compound, space group, case, functional, remark, volume [Å^3/atom], measured
β-mercury sulfide, -, -, DFT (PBE), -, 27.0, volume = 25.05 Å³/atom (diffraction)
Cu4I3Cl, P-43m, -, DFT (PBE), -, 26.3, -
RhPtNiAl3, P4mm, -, DFT (PBE), -, 13.5, -
Al2Ti, "Cmcm, No. 63", -, EAM (force field), doubtful: it relaxed to a cell whose proportions differ from the given one's by over 8%, 17.2, Al2Ti (Cmmm): volume = 16.09 Å³/atom (diffraction)
rhodium (Rh), "Fm-3m, No. 225", -, DFT (PBEsol), -, 13.5, volume = 13.75 Å³/atom (diffraction)
RuCs2I6, "I4/mmm, No. 139", -, r²SCAN+rVV10, -, 40.3, -
CrLiS2, "R-3m, No. 166", -, r2SCAN meta-GGA, -, 15.9, CrLiS2 (P-3m1): volume = 15.57 Å³/atom (diffraction)
Cs2AgBiCl6 double perovskite, Fm-3m, -, DFT (PBEsol), -, 30.4, "volume = 31.43 Å³/atom (293 K, diffraction)"
NaB2F7, "Cmcm, No. 63", -, r²SCAN+rVV10, -, 13.8, -
Sn2Mg2Na, "P-3m1, No. 164", -, r2SCAN meta-GGA, -, 27.1, -
ordered Ta0.5Nb0.5C, "P-3m1, No. 164", -, r2SCAN meta-GGA, -, 11.8, -
Ti2HfScN4, "P3m1, No. 156", -, r2SCAN meta-GGA, -, 10.5, -
Ni2Li13N5, "P6/mmm, No. 191", -, r2SCAN meta-GGA, -, 10.8, -
ZnSeS2, "Ama2, No. 40", -, r2SCAN meta-GGA, -, 23.3, -
MgO, Fm-3m, -, SCAN, -, 9.3, "volume = 9.34 Å³/atom (300 K, diffraction)"
Rb4SiS4, "P-42_1c, No. 114", -, DFT (PBE), -, 33.7, -
ZrSiC2, "R3m, No. 160", -, DFT (PBE), -, 13.5, -
TiTaMo3S10, Cm, -, r2SCAN meta-GGA, -, 19.3, -
MnPb2TeO6, "Fm-3m, No. 225", -, r²SCAN+U, -, 13.3, -
NaIn2GaF6, Fm-3m, -, r²SCAN+rVV10, -, 14.5, -
FeCs3O3, "P6_3/m, No. 176", -, r²SCAN+rVV10, -, 26.1, -
diamond-cubic Ge, Fd-3m, +1.5% biaxial strain in the (001) plane, MACE-MPA-0 (machine-learned potential), -, 23.8, unstrained Ge (Fd-3m): volume = 22.63 Å³/atom (diffraction)
HgY, "Pm-3m, No. 221", -, DFT-LDA, -, 23.8, volume = 24.92 Å³/atom (diffraction)
zinc blende boron nitride, -, at 2 GPa, DFT (PBEsol), -, 5.8, BN (F-43m) at ambient pressure: volume = 5.91 Å³/atom (diffraction)